DFT results

formula, symmetry, case, method, remark, result, measured
CN2OS2, P2_12_12_1, 1 GPa, rVV10, -, average volume per atom 16.1 Å3/atom, -
Si3B4, C2/m, -, DFT-r2SCAN, -, magnetic moment per atom 0.00 μ_B/atom, -
Na14Mg2S9, P-3, -, DFT-r2SCAN, -, "mh* (ab plane) 4.5 m0; c-axis hole mass mh,c 15 m0", -
cristobalite-type BPO4, I-4, Ge on B's site, DFT-HSE06, -, charge-state transition level (+/0) referenced to the VBM 5.48 eV; charge-state transition level (+/0) under the CBM 4.04 eV; charge-state transition level (0/-) referenced to the VBM 5.53 eV; charge-state transition level (0/-) under the CBM 3.99 eV, -
NbMo6Cr, Amm2, -, DFT-r2SCAN, -, magnetic moment on the niobium atom -0.17 μ_B; magnetic moment on the chromium atom 1.32 μ_B, -
ScCuGe, Pnma, -, DFT-r2SCAN, -, ε2 at 0.5 eV excluding the intraband (Drude) term 21; ε2 at 0.75 eV excluding the intraband (Drude) term 25; ε2 at 1 eV excluding the intraband (Drude) term 26; ε2 at 1.25 eV excluding the intraband (Drude) term 26; ε2 at 1.5 eV excluding the intraband (Drude) term 27; ε2 at 2 eV excluding the intraband (Drude) term 22, -
ZrMnZn17, R3m, -, DFT-r2SCAN, -, magnetic moment on the zirconium atom 0.09 μ_B; magnetic moment on the manganese atom 4.20 μ_B, -
ordered Mg0.75Zn0.25S, P-43m, "S-on-Zn antisite defect, in the growth limit that most favours this defect", r2SCAN with HSE06 band edges, -, formation energy for EF in the middle of the band gap 2.25 eV, -
ScCuIn, P-62m, "(10-10) face, 6.3 Å thick layer", DFT-r2SCAN, -, γ_surf 1.58 J m-2, -
CsK2Mg3H9, R-3m, -, DFT-r2SCAN, -, average Cs Bader charge 0.73 e; average K Bader charge 0.83 e; average Mg Bader charge 1.65 e; average H Bader charge -0.82 e, -
CaGeO3 perovskite, Pnma, free holes, r2SCAN + SOC, -, 600 K Seebeck coefficient when doped to 1e+18 carriers per cubic centimeter 784 uV/K; 600 K Seebeck coefficient when doped to 1e+19 carriers per cubic centimeter 586 uV/K; 600 K Seebeck coefficient when doped to 1e+20 carriers per cubic centimeter 389 uV/K; 600 K Seebeck coefficient when doped to 1e+21 carriers per cubic centimeter 204 uV/K, -
BaAgInBi2, I-4m2, -, r2SCAN+rVV10, -, 5p-projected electron count per Ba site in the occupied bands 6.0; barycentre of the filled part of the Ba 5p band referenced to the Fermi energy -14.61 eV; 4d-projected electron count per Ag site in the occupied bands 9.9; barycentre of the filled part of the Ag 4d band referenced to the Fermi energy -4.90 eV; 5s-projected electron count per In site in the occupied bands 1.2; barycentre of the filled part of the In 5s band referenced to the Fermi energy -5.95 eV, -
2H-SiC, P63mc, -0.75% biaxial strain in the (11-20) plane, DFT-r2SCAN, -, a-axis lattice constant 3.059 Å; c-axis lattice parameter 5.009 Å; mass per unit volume 3.265 g/cm³; mean nearest-neighbour distance 1.872 Å; shortest C–neighbor distance in the first coordination shell 1.872 Å; largest C–ligand distance in the first coordination shell 1.885 Å, "unstrained SiC (2H, P63mc): a = 3.08 Å (approximate value); unstrained SiC (α (2H), P63mc): density = 3.18 g/cm³ (single crystal, whiskers)"
MgAgGa, Pmma, -, DFT-r2SCAN, -, real part of the dielectric function at 633 nm -19; imaginary permittivity ε″ at 633 nm 26, -
NiZnAl4, P4/mcc, -, DFT-r2SCAN, -, E_form -0.23 eV atom⁻¹, -
ordered Sn0.25Ge0.75Te, R3m, -, r2SCAN+rVV10, -, modulus of rigidity (G) 24 GPa; elastic modulus (E) 59 GPa, "Sn0.25Ge0.75Te (alloy, R3m): shear modulus = 16.5 GPa (resonant ultrasound spectroscopy at room temperature), Young's modulus = 42.9 GPa (resonant ultrasound spectroscopy at room temperature)"
Fmmm Rb2P3 (111) deposited on P4_2/mnm MnO2 (110), -, -, r2SCAN+rVV10, -, interface separation energy 1.18 J m-2; minimum atom–atom distance between film and substrate 2.66 Å; interfacial dipole -4.56 eV, -
YScPt, P-62m, -, DFT-r2SCAN, -, N(EF) 1.03 per eV per atom, -
BAl3N2P2, P3m1, -, PET-MAD-S 1.6 (machine-learned potential), -, softest optical mode frequency at q = 0 (negative if unstable) -387.8 1/cm, -
ZnO, P3m1, at 300 kelvin, DFT-r2SCAN, -, median mean free path (MFP) of heat-conducting phonons 120 nm; v_median of heat-carrying phonons 2.7 km s⁻¹; median relaxation time of heat-carrying phonons 45 ps, -
Y3Pd8Sb4, Fm-3m, -, DFT-r2SCAN, -, magnetic moment per atom 0.00 μ_B/atom, -
Pb3STe2, P-3m1, -, HISS, -, calculated bandgap 1.08 eV, -
CsRbCaCl4, I4mm, "(100) face, 8.0 Å thick layer", PET-MAD-S 1.6 (machine-learned potential), -, γ_surf 0.21 J m-2, -
ordered Ge0.5Si0.5, P-6m2, at 600 kelvin, DFT-r2SCAN, -, median mean free path (MFP) of heat-conducting phonons 310 nm; v_median of heat-carrying phonons 3.4 km s⁻¹; median relaxation time of heat-carrying phonons 83 ps, -
2H-MoS2, P63/mmc, O on S's site next to Re on Mo's site, DFT-HSE06, the donor level of Re_Mo is probably too deep, "complex binding energy (EF at the VBM, positive = bound) -0.19 eV; complex binding energy (EF at midgap, positive = bound) -0.19 eV; complex binding energy (EF at the CBM, positive = bound) -0.09 eV; complex binding energy (neutral pair from neutral constituents, positive = bound) -0.09 eV", -
Rb2LiGdBr6, Fm-3m, -, r2SCAN+rVV10, -, energy separation between the spin-up and spin-down valence band maxima 0.00 eV; fully spin-polarised energy range at the bottom of the conduction band 0.90 eV, -
Ni2Cu5Ga, Pbam, -, DFT-r2SCAN, -, 3d-projected electron count per Ni site in the occupied bands 9.0; barycentre of the filled part of the Ni 3d band referenced to the Fermi energy -1.73 eV; 3d-projected electron count per Cu site in the occupied bands 9.8; barycentre of the filled part of the Cu 3d band referenced to the Fermi energy -3.15 eV; 4s-projected electron count per Ga site in the occupied bands 1.3; barycentre of the filled part of the Ga 4s band referenced to the Fermi energy -7.48 eV, -
ordered Sn0.75Ge0.25O2, Cm, "neutral O self-interstitial, relative to the pure elements, supercell of 36 atoms", r2SCAN+D3(BJ), -, formation energy 1.53 eV, -
Pb2CdS2Se, P3m1, -, DFT-r2SCAN, -, softest optical mode frequency at q = 0 (negative if unstable) 44.48 1/cm, -
SrGeO3, P212121, -, DFT-r2SCAN, -, powder SHG coefficient 0.32 pm/V; maximum SHG coefficient d for parallel pump and harmonic polarizations 0.44 pm/V; Miller's delta 0.038 pm/V, -
NaPbCl3, Cmcm, -, r2SCAN+rVV10, -, Na-site Vzz -0.49 ×10²¹ V/m²; Na-site field-gradient asymmetry parameter 0.96; magnitude of the Na quadrupole coupling constant 1.23 MHz; highest NQR transition frequency for Na 0.703 MHz; Pb-site Vzz 2.62 ×10²¹ V/m²; Pb-site field-gradient asymmetry parameter 0.62, -
Zr16.67Si16.67O66.67 glass, -, "O self-interstitial, averaged over sites, EF = E_VBM, relative to O2 molecules", DFT-HSE06, this method failed its lab check; a learned potential made the glass, formation energy for q = +1 -0.35 eV; formation energy for q = 0 0.95 eV; formation energy for q = -1 3.70 eV; formation energy for q = -2 5.25 eV, -